Computed values

Sr$_2$CoZnO$_2$Se$_2$ (P3m1), -1.5% uniaxial strain along [11-20], other dimensions held | r2SCAN+rVV10 (remark: not the ground state) | net magnetic moment μ 0.38 μB/atom
ilmenite ZnSnO$_3$, interstitial H (H$_\text{i}$), in the growth that favours it most | r2SCAN with HSE06 band edges | charge-state +1 formation energy (E$_F$ at the VB maximum) -2.02 eV | charge-state 0 formation energy (E$_F$ at the VB maximum) 1.31 eV
RhAsSe (P213) | HSE | computed energy band gap 1.50 eV
ZnSiAsP (Cc), As vacancy defect (Vac$_\text{As}$) | r2SCAN with HSE06 band edges | PL band width W(300 K) for electron capture by the +1 state 0.26 eV
La$_2$Pd$_3$Ga$_2$ (Cmcm) | r²SCAN | ρλ product along the least favorable axis 30.2 ×10⁻¹⁶ Ω m²
LiPbBiBr$_6$ (P$\bar{3}$1c) | r2SCAN+rVV10 | ΔE$_{hull}$ 19 meV per atom | cohesive energy per atom 2.88 eV atom⁻¹ | calculated density 5.27 g/cm³ | energy of formation including the spin-orbit interaction -1.006 eV atom⁻¹
TiSnPtSe6 (P3m1) | r2SCAN+D3(BJ) | enthalpy of formation -0.71 eV atom⁻¹
YRhIrGa2 (I-4m2) | r²SCAN | electron occupation of the 4d subshell per yttrium atom 1.8 | occupied Y 4d band center relative to the Fermi level -2.67 eV | electron occupation of the 4d subshell per rhodium atom 8.4 | occupied Rh 4d band center relative to the Fermi level -2.49 eV | electron occupation of the 5d subshell per iridium atom 8.0 | occupied Ir 5d band center relative to the Fermi level -2.68 eV
Zn$_3$P$_2$ (Ia$\bar{3}$) | r²SCAN | computed energy band gap 0.62 eV [expt.: Zn3P2 (P42/nmc): band gap = 1.5 eV]
IrSnAs (P2$_1$/c) | r²SCAN | computed energy band gap 0.00 eV
CoCrO$_4$ (Cmcm), at 600 K | r2SCAN+U | 50% thermal conductivity accumulation frequency 79 cm-1 | 90% thermal conductivity accumulation frequency 200 cm-1
Co$_4$Pd (R$\bar{3}$m), (11$\bar{2}$0) slab, 5.1 Å film | r²SCAN | average nearest-neighbor distance 2.369 Å | film thickness measured between the outermost atomic centers 4.292 Å | shortest interatomic distance 2.312 Å
rhombohedral Bi2Te3 (R-3m) | r2SCAN+rVV10 | temperature derivative of thermal pressure in the a direction at 300 K 1.4 MPa/K | ∂P$_b$/∂T at constant strain at 300 K 1.4 MPa/K | compressive thermal stress along c per unit temperature rise in a fixed cell at 300 K 0.93 MPa/K
F-43m GaSb(100) on P63cm GdInO3(10-10) | r2SCAN+rVV10 | W$_{sep}$ 1.24 J m-2 | minimum interfacial distance 1.85 Å | interface dipole potential 0.92 eV
amorphous Si$_{0.54}$Al$_{0.28}$Ge$_{0.18}$O$_{1.86}$ | r2SCAN+rVV10 (remark: a learned potential made the glass) | high-frequency dielectric constant ε$_∞$ 2.37 | static relative permittivity 4.94
Co$_3$NiP$_4$ (Pm) | r²SCAN | electron occupation of the 3d subshell per cobalt atom 8.0 | occupied Co 3d band center relative to the Fermi level -2.73 eV | electron occupation of the 3d subshell per nickel atom 8.8 | occupied Ni 3d band center relative to the Fermi level -3.23 eV | electron occupation of the 3p subshell per phosphorus atom 3.6 | occupied P 3p band center relative to the Fermi level -5.52 eV
ZnLi2GeS4 (I-42m, No. 121) | GGA-PBEsol | mean atomic volume 19.4 Å^3/atom [expt.: ZnLi2GeS4 (Pc): volume = 19.84 Å³/atom (296 K, diffraction)]
CoPd2Se2 (Ibam) | r²SCAN | K$_0$ 109 GPa
LaZrIr$_2$Al (I$\bar{4}$m2) | r²SCAN | interband ε$_2$ averaged over 800–2500 nm 34
BaPr$_2$MnS$_5$ (I4/mcm), at 300 K | r²SCAN | 50% thermal conductivity accumulation frequency 40 cm-1 | 90% thermal conductivity accumulation frequency 143 cm-1
Ba$_2$Ti$_6$O (P$\bar{3}$m1) | GGA-PBEsol | net magnetic moment μ 0.00 μB/atom
SrHg(SeO$_3$)$_2$ (R$\bar{3}$) | r²SCAN | mean atomic volume 15.8 Å^3/atom
NbCoAu (I4mm) | r²SCAN | net magnetic moment μ 0.00 μB/atom
YBiO3 (R3c), O vacancy | r2SCAN with HSE06 band edges (remark: further charges may be stable) | ZPL (h⁺ capture at q = 0) 2.41 eV | structural relaxation energy after a defect of charge 0 captures a hole 0.80 eV | avg. phonon energy (h⁺ capture at q = 0) 39 meV | lower limit of the Huang-Rhys parameter for hole capture at q = 0 20.3 | classical energy barrier for hole capture by multiphonon emission at charge 0 0.81 eV | PL peak position for radiative hole capture by the 0 charge state 1.61 eV